{"compound": "TiNF", "space_group": "#14", "method": "r2SCAN meta-GGA", "electronic permittivity by r2SCAN": 8.21}
{"compound": "BaCu2SnS4", "space_group": "#152", "experimental value": "BaCu2SnS4 (trigonal P31): electronic permittivity = 4.8 (film, spectroscopic ellipsometry)", "method": "r2SCAN meta-GGA", "electronic permittivity by r2SCAN": 7.84}
{"compound": "ScTe2O5Cl", "space_group": "#2", "method": "r2SCAN meta-GGA", "electronic permittivity by r2SCAN": 4.15}
{"compound": "Si3P2", "space_group": "#12", "method": "r2SCAN meta-GGA", "electronic permittivity by r2SCAN": 9.17}